IrSe2 (Pnma): calculated and measured properties

### Band gap
| source | value | notes |
|---|---|---|
| HISS, on the r²SCAN structure | 0.97 eV | calculated |
| DFT-HSE06 | 0.68 eV | calculated |
| DFT-PBE | 0.00 eV | calculated |
| DFT-PBEsol | 0.08 eV | calculated |
| PBEsol-1/2, on the r²SCAN structure | 0.17 eV | calculated |
| HSE06+D3 | 0.83 eV | calculated |
| LAK, on the r²SCAN structure | 0.39 eV | calculated |
| CAM-B3LYP, on the r²SCAN structure | 3.15 eV | calculated |
| DFT-r2SCAN | 0.24 eV | calculated |
| TASK, on the r²SCAN structure | 0.36 eV | calculated |
| r²SCAN0, on the r²SCAN structure | 1.44 eV | calculated |
| r²SCANh, on the r²SCAN structure | 0.70 eV | calculated |
| r²SCAN+rVV10, corrected for spin-orbit coupling | 0.25 eV | calculated |
| PBE0 | 1.45 eV | calculated |
| lab | 1.0 eV | optical gap, 298 K, approximate |

### Volume
| source | value | notes |
|---|---|---|
| DFT-r2SCAN | 19.82 Å³/atom | calculated |
| revTPSS | 19.61 Å³/atom | calculated |
| DFT-PBE | 20.23 Å³/atom | calculated |
| r²SCAN+D3 | 19.52 Å³/atom | calculated |
| PBE0 | 19.49 Å³/atom | calculated |
| DFT-PBEsol | 19.41 Å³/atom | calculated |
| DFT (LDA) | 19.04 Å³/atom | calculated |
| vdW-DF2 | 22.37 Å³/atom | calculated |
| vdW-DF3-opt2 | 19.87 Å³/atom | calculated |
| vdW-DF-cx | 19.62 Å³/atom | calculated |
| AM05 | 19.4 Å³/atom | calculated |
| DFT-HSE06 | 19.44 Å³/atom | calculated |
| MS2 | 19.45 Å³/atom | calculated |
| rev-vdW-DF2 | 19.94 Å³/atom | calculated |
| lab | 19.35 Å³/atom | diffraction |